Computed values

At the r²SCAN+rVV10 level, SrBC2 (P21/c) shows a cell volume per atom of 13.6 Å3/atom.
According to r2SCAN, HfNbP₂Si₂ (P4mm, #99) has an average Bader charge of Hf of 1.70 e, an average Bader charge of Nb of 1.32 e, an average Bader charge of Si of -0.49 e and an average Bader charge of P of -1.02 e.
At the r2SCAN level, the (101̄1) face of Mo₆Se₈Sn (R3̄, #148) (top layer a half layer of Sn, then Se) shows an electron work function of 4.72 eV.
According to r2SCAN, Ti2AlN (P63/mmc) has a thermal pressure coefficient along the a axis at 300 K of 3.7 MPa/K, a compressive thermal stress along b per unit temperature rise in a fixed cell at 300 K of 3.7 MPa/K and a ∂P_c/∂T at constant strain at 300 K of 3.2 MPa/K.
At the r2SCAN level, InLi₂Mg (Fm3̄m, #225) shows a temperature coefficient of resistivity at 300 K of 0.38 % per K, a volume resistivity at 77 K of 1.4 micro-ohm cm, a ρ_wire (8 nm, 300 K, best of three axes) of 20 micro-ohm cm, an electronic mean free path λ at T = 300 K weighted by contribution to the current of 14 nm, a Drude lifetime τ_D at T = 300 K of 12 fs and a carrier thermal conductivity at 300 K according to the Wiedemann–Franz law of 82 W/mK.
At the HSE06 level, Br₄GeLiNa (Imma, #74) shows a computed energy gap of 3.42 eV.
At the r2SCAN level, BiIrZn (I4/mmm, #139) shows a ρλ product along the least favorable axis of 18.5 ×10⁻¹⁶ Ω m².
According to r2SCAN, Ag₄Ca₃I₁₀ (P1̄, #2) has a shear elastic modulus of 4 GPa and an E-modulus of 10 GPa.
According to r2SCAN, C₁₇KSc₂₂ (P1̄, #2) has a shear elastic modulus of 59 GPa and an E-modulus of 149 GPa.
At the r2SCAN level, BaCo₂In₃ (Cmcm, #63) shows an EFG tensor eigenvalue V_zz for Ba of -9.83 ×10²¹ V/m², an EFG asymmetry (Ba) of 0.04, an absolute value of the nuclear quadrupole coupling constant of barium of 56.1 MHz, a maximum barium nuclear quadrupole resonance (NQR) frequency of 28.1 MHz, an EFG tensor eigenvalue V_zz for Co of -1.36 ×10²¹ V/m² and an EFG asymmetry (Co) of 0.62.
At the r²SCAN and HSE06 level, MgMnS₂ (R3m, #160) shows an elastic constant C11 of 93.1 GPa, an elastic constant C12 of 47.5 GPa, an elastic constant C13 of 41.5 GPa, an elastic constant C33 of 98.4 GPa, an elastic constant C44 of 16.9 GPa and an elastic constant C14 of -8.2 GPa.
At the PBEsol level, L12 Fe₃Ge ((001) biaxial strain, ε = +0.8%) shows a density of states within about 0.2 eV of the Fermi energy of 0.767 states/eV per atom, an average band velocity magnitude at E_F of 2.396 10⁵ m/s, a spin polarization around the Fermi energy of -64.16 %, a maximum local spin moment of 2.197 μ_B, an E_strain of 0.663 meV atom⁻¹ and a mean in-plane normal stress in the tension-positive convention of 1.158 GPa. In experiments on unstrained Fe3Ge (Pm-3m), the ordered moment is 2.2 μB (for Fe, magnetization and Mossbauer spectroscopy).
According to r2SCAN, Al₄AuFe₃ (P4/mmm, #123) has a DOS at the Fermi level (SOC included) of 0.60 per eV per atom.
At the r2SCAN level, LiO₄Rb₂V (Cmc2₁, #36) (calculated at 300 K) shows a κ_L along c in a single 100 nm grain of 0.83 W/mK.
According to PET-OMat-S (machine-learned potential), B₄CoNi₂Pt (Pm, #6) has a bulk modulus of 268 GPa.
At the r2SCAN level, a neutral I-site vacancy (next to 1 Cs, 3 In and 2 K) in CsI₄In₂K (P2/m, #10) (32-atom supercell, elemental reference states) shows an E_f of 2.97 eV.
At the r²SCAN+rVV10 level, Ba₂Cu₂PSb (P6̄m2, #187) shows a ħω_p of 1.64 eV, an rms electron group velocity at E_F of 4.07 ×10⁵ m/s, a λ × ρ_0 of 78.4 ×10⁻¹⁶ Ω m², a minimum plasma energy ħω_p of 0.92 eV, a highest plasma frequency ω_p in any direction of 1.90 eV and an electrical resistivity times electron mean free path (ρ·λ) for transport along the best axis of 61.0 ×10⁻¹⁶ Ω m².
According to r2SCAN, La₆SbSn (P4/mmm, #123) has a DOS at E_F of 1.28 per eV per atom.
At the r2SCAN level, AgAlCu₂Sc₄ (R3̄m, #166) shows a ρλ product along the least favorable axis of 17.6 ×10⁻¹⁶ Ω m².
According to r2SCAN, Cu₂Ni₃Pt₂ (C2/m, #12) has a formation enthalpy of -0.06 eV/atom.
According to r2SCAN, FInNaO₄P (C2/c, #15) has an average Bader charge of Na of 0.90 e, an average Bader charge of In of 2.15 e, an average Bader charge of P of 3.88 e, an average Bader charge of O of -1.54 e and an average Bader charge of F of -0.78 e.
According to r2SCAN, HfO2 (Pca21) has a lattice vibrational free energy at 50 K of 68 meV atom⁻¹, a lattice vibrational free energy at 100 K of 67 meV atom⁻¹, a lattice vibrational free energy at 200 K of 58 meV atom⁻¹, a lattice vibrational free energy at 298 K of 42 meV atom⁻¹, a lattice vibrational free energy at 600 K of -41 meV atom⁻¹ and a lattice vibrational free energy at 1000 K of -208 meV atom⁻¹.
According to r2SCAN, Sc2HfCo3 (P4/mmm) has a reflectivity at 450 nm of 50 %, a reflectivity at 550 nm of 45 %, a reflectivity at 633 nm of 42 % and a reflectivity at 650 nm of 42 %.
At the HSE06+BSE level, O₂Y (C2/m, #12) (with the lattice vectors of LuO₂) shows a binding energy E_bind of the lowest momentum-direct exciton of 1.831 eV and a n_BSE(589 nm) of 2.083.